Reported measurements

[experimental] CaMnGe (P4/nmm, 6 atoms per cell, diffraction): unit-cell volume = 129.2 Å³
[experimental] CaCO3 (calcite, R-3c, hexagonal axes, Z = 6, natural white calcite, minor impurities): unit-cell volume = 365.4 Å³
[experimental] MnPb2O4 (P-421c, 56 atoms per cell, diffraction): unit-cell volume = 838.9 Å³
[experimental] BaEr2Si3O10 (P21/m, Z = 2, diffraction): unit-cell volume = 429.9 Å³
[experimental] Fe3Ge (cubic L1_2 (ε1), Pm-3m, Z = 1): unit-cell volume = 49.03 Å³
[experimental] N2H16SiC6F4 (P21, Z = 2, 120 K, diffraction): unit-cell volume = 478.4 Å³
[experimental] Sc2CrIr5B2 (Ti3Co5B2 type, P4/mbm, Z = 2, 298 K): unit-cell volume = 269.2 Å³
[experimental] ZrC (Fm-3m, 8 atoms per cell, diffraction): unit-cell volume = 107.9 Å³
[experimental] K2VH2OF5 (C2/c, 44 atoms per cell, 293 K, diffraction): unit-cell volume = 610.4 Å³
[experimental] MgTa2O6 (tri-rutile, P42/mnm, 18 atoms per cell, powder, diffraction): unit-cell volume = 204.9 Å³
[experimental] H4CN2O (P-421m, 16 atoms per cell, 293 K, diffraction): unit-cell volume = 149.9 Å³
[experimental] Ta (Im-3m, 2 atoms per cell, 293 K, X-ray diffraction): unit-cell volume = 36.03 Å³